PET-OMat-S (machine-learned potential) gives the tantalum manganese silicide TaMnSi4 (space group C2/m) an average volume per atom of 13.3 Å³/atom. vdW-DF-cx predicts that InGaBi2 intermetallic (space group P-4m2) has an average volume per atom of 28.5 Å³/atom. In experiments on Nb3Sb (Pm-3n) at ambient pressure, the volume is 18.19 Å³/atom (diffraction). MACE-MPA-0 (machine-learned potential) predicts that Cr3Si-type Nb3Sb (at a pressure of 9 GPa) has an average volume per atom of 18.1 Å³/atom. GGA-PBE predicts that CaGa intermetallic (space group Cmcm) has an average volume per atom of 25.8 Å³/atom. r²SCAN+rVV10 gives LuYI3Cl3 (space group C2) an average volume per atom of 47.8 Å³/atom. PET-MAD-S 1.6 (machine-learned potential) gives TiMoIr3Co3 intermetallic (space group P-4m2) (biaxially strained by +2% in the (001) plane) an average volume per atom of 13.2 Å³/atom. In experiments on TaGa3 (I4/mmm), the volume is 16.05 Å³/atom (diffraction). MACE-MPA-0 (machine-learned potential) predicts that TiAl3-type TaGa3 has an average volume per atom of 15.7 Å³/atom. r²SCAN+rVV10 predicts that AgCdUCl6 (space group P-1) has an average volume per atom of 22.7 Å³/atom. GGA-PBE gives the silver tin fluoride AgSnF8 (space group Cm) an average volume per atom of 18.3 Å³/atom. r²SCAN+rVV10 gives the calcium lead titanium oxide Ca3PbTi4O12 (space group Pm) an average volume per atom of 11.4 Å³/atom. PET-MAD-S 1.6 (machine-learned potential) predicts that AuCu2In intermetallic (space group P-3m1) has an average volume per atom of 16.1 Å³/atom. r²SCAN+rVV10 gives SbTeBr (space group Pnma) an average volume per atom of 32.8 Å³/atom. PET-OMAD-S (machine-learned potential) predicts that the barium lead selenide BaPbSe2 (space group P4/mmm) has an average volume per atom of 32.1 Å³/atom. GGA-PBE gives the magnesium zinc oxide Mg3ZnO4 (space group I4/mmm) (biaxially strained by +2.4% in the (001) plane) an average volume per atom of 10.0 Å³/atom. GGA-PBEsol predicts that TiH (space group Ibam) has an average volume per atom of 9.5 Å³/atom. r²SCAN gives the molybdenum titanium sulfide MoTiS4 (space group Cmmm) an average volume per atom of 19.1 Å³/atom. r²SCAN predicts that Ac2PBr (space group R-3m) has an average volume per atom of 32.3 Å³/atom. LDA predicts that Sc4AsP3 (space group Pm-3m) has an average volume per atom of 18.0 Å³/atom. PET-OMat-S (machine-learned potential) gives KAlSTe (space group Pmm2) (at a pressure of 4.5 GPa) an average volume per atom of 29.1 Å³/atom. HSE gives Li3ClF6 (space group Cm) an average volume per atom of 11.4 Å³/atom. In experiments on K2Se (Fm-3m) at ambient pressure, the volume is 37.69 Å³/atom (diffraction). GGA-PBE predicts that antifluorite potassium selenide (space group Fm-3m) (at a pressure of 2 GPa) has an average volume per atom of 35.1 Å³/atom. GGA-PBEsol gives AlBAs2 (space group P-4m2) (at a pressure of 2 GPa) an average volume per atom of 17.7 Å³/atom. In experiments on ReO3 (Pm-3m), the volume is 13.02 Å³/atom (diffraction). LDA gives cubic rhenium trioxide an average volume per atom of 13.0 Å³/atom. r²SCAN predicts that LiMn2AgAs2 (space group P4/nmm) has an average volume per atom of 18.6 Å³/atom.